Simulation summary

MgP₂ in Pna2₁, no. 33 by LDA -> cell volume per atom 22.3 Å³/atom
La₂ScGaO₆ in P2₁/c, no. 14, T = 600 K by r2SCAN -> force from third-order IFCs as % of that from second-order IFCs at classical thermal displacements 20, percentage of the inverse lifetime of heat-carrying phonons due to four-phonon collisions 10, Wigner coherence term as a percentage of total κL 27
NaSc₂UO₆ in R3, no. 146 by r2SCAN+U -> convex hull distance ΔE_hull 78 meV/atom, theoretical density 5.70 g/cm3
Cs₂LiVO₄ in Cmc2₁, no. 36, T = 300 K by r2SCAN -> phonon frequency below which 50% of the heat is carried for a grain size of 100 nm 36 1/cm, phonon frequency below which 90% of the heat is carried for a grain size of 100 nm 152 1/cm
Nb₃Sn₀.₂₅Rh₀.₇₅ in Pm3̄n, no. 223, random alloy by r2SCAN -> cell volume per atom 17.4 Å³/atom
amorphous HfAl2O5, interstitial F, mean over sites by r2SCAN (remark: the same calculation in HSE06 failed its lab check; a learned potential made the glass) -> acceptor ionization energy (0/-) 0.40 eV
Sc₄MgIr₃ in R3̄m, no. 166 by r2SCAN -> imaginary part of the interband dielectric function at 3 eV 10, imaginary part of the interband dielectric function at 5 eV 13
Sr₃Pt₂Cu in Pnma, no. 62 by r2SCAN -> formation energy E_f of the most favorable swap defect between two different elements 0.49 eV
CoAu₂F₈ in P2₁/c, no. 14 by r2SCAN+U shifted to the HSE06 gap -> E_onset (direct absorption, α = 1/μm) 2.90 eV, theoretical optical absorption onset relative to Eg 0.00 eV, E_onset (direct absorption, α = 10/μm) 3.36 eV, α at 589 nm (direct transitions only) 0.00 per μm, ideal PCE at 0.5 μm absorber thickness (direct transitions only) 5.7 %
LuScSi₂O₇ in C2, no. 5 by PBEsol -> frequency of the lowest Γ-point optical mode (negative values denote imaginary frequencies) 117.3 1/cm, mean high-frequency relative permittivity 3.475, directionally averaged long-wavelength refractive index 1.864
HfSn₂O₆ in P4₂/mnm, no. 136 by r2SCAN -> theoretical density 7.69 g/cm3, energy relative to competing phases 35 meV/atom, crystal binding energy relative to isolated atoms 5.79 eV per atom
CoNi₂Rh₉ in P4/mmm, no. 123 by r2SCAN -> Vzz(Co) 3.44 ×10²¹ V/m², cobalt electric field gradient (EFG) asymmetry parameter 0.00, magnitude of the Co quadrupole coupling constant 35.0 MHz, highest NQR transition frequency for Co 7.49 MHz, Vzz(Ni) 0.03 ×10²¹ V/m²
Mg3FeGeO6 in C2 by HSE06 -> site magnetic moment (max.) 3.39 μB, net magnetization 0.00 T
lanthanum cobaltite in Imma, no. 74 by LDA -> theoretical energy band gap 0.00 eV; vs experiment: LaCoO3 (rhombohedral distorted perovskite, R-3c): band gap 0.6 eV
U2PdC2 in I4/mmm by MACE-MPA-0 (machine-learned potential) -> Voigt–Reuss–Hill shear modulus 62.19 GPa, Young's modulus (Voigt–Reuss–Hill average) 164.4 GPa, C11 227.3 GPa, C12 130.7 GPa, C13 107.4 GPa, C33 238.4 GPa
CsRbSn₂F₆ in Amm2, no. 38 by r2SCAN -> frequency of the lowest Γ-point optical mode (negative values denote imaginary frequencies) 14.76 1/cm, mean high-frequency relative permittivity 2.655, directionally averaged long-wavelength refractive index 1.629
Sr2NiCu in P63/mmc by PBEsol -> C33 33.37 GPa, C44 5.03 GPa, Poisson's ratio (Voigt–Reuss–Hill average) 0.317, longitudinal wave velocity of the polycrystalline aggregate 3.097 km/s, polycrystalline transverse sound velocity 1.604 km/s, ΘD (elastic) 174.4 K
ZrTiNb in C2/m, no. 12 by r2SCAN -> density of electronic states at εF 1.13 per eV per atom
LiTlCe₂S₄ in Cmcm, no. 63 by r2SCAN+rVV10 -> cell volume per atom 25.7 Å³/atom
ThBe₁₃ in Fm3̄c, no. 226 by r2SCAN -> imaginary part of the interband dielectric function at 3 eV 20, imaginary part of the interband dielectric function at 5 eV 8.3
Ag₂MgSnS₄ in I4̄, no. 82, Va(Sn) center by r2SCAN with HSE06 band edges -> (-/2-) double acceptor level above the valence band 1.52 eV, (-/2-) double acceptor level below the conduction band 0.41 eV
Ba₂Au₂Zn₃ in C2/m, no. 12 by r2SCAN -> Vzz(Ba) -14.7 ×10²¹ V/m², barium electric field gradient (EFG) asymmetry parameter 0.56, magnitude of the Ba quadrupole coupling constant 84.2 MHz, highest NQR transition frequency for Ba 44.2 MHz
silver orthoperiodate in R3̄c, no. 167 by optB88-vdW -> theoretical energy band gap 0.09 eV; vs experiment: band gap 1.4 eV (optical)
BaSn2O3 in Imma, electrons by HSE06 + spin-orbit coupling -> thermopower at 900 K for a doping level of 1e+18 cm⁻³ -605 μV/K, thermopower at 900 K for a doping level of 1e+19 cm⁻³ -409 μV/K, thermopower at 900 K for a doping level of 1e+20 cm⁻³ -218 μV/K, thermopower at 900 K for a doping level of 1e+21 cm⁻³ -66 μV/K